1. AuTeSe (P2/c): r2SCAN+rVV10 formation energy -0.06 eV per atom
2. AlAuSe2 (C2): r2SCAN+rVV10 energy above hull 75 meV/atom, cohesive energy 3.81 eV/atom, density 6.55 g/cm³, formation energy with spin-orbit coupling -0.556 eV/atom
3. Ni2Ce2Mg (100) (P4/mbm), 3.7 Å thin film: PBEsol+SOC net magnetic moment 0.42 μB per atom
4. Mg2LaGe2 (I4/mmm): r2SCAN meta-GGA reflectance (450 nm) 48 %, reflectance (550 nm) 53 %, reflectance (633 nm) 53 %, reflectance (650 nm) 53 %
5. Se0.71S0.21Sn0.08 glass: r2SCAN with HSE06's shift (remark: a learned potential made the glass) refractive index at 1550 nm 2.573
6. ScAlB2O6 (R-3), at a temperature of 300 K: r2SCAN meta-GGA lattice thermal conductivity (a) 23 W/(m K), lattice thermal conductivity (b) 23 W/(m K), lattice thermal conductivity (c) 20 W/(m K)
7. alluaudite-like Na3In2P3O12: r2SCAN meta-GGA computed band gap 4.23 eV
8. NaAu4Ga2 (P21/c): r2SCAN meta-GGA volume 18.3 Å³ per atom [experiment: volume = 18.04 Å³/atom (293 K, diffraction)]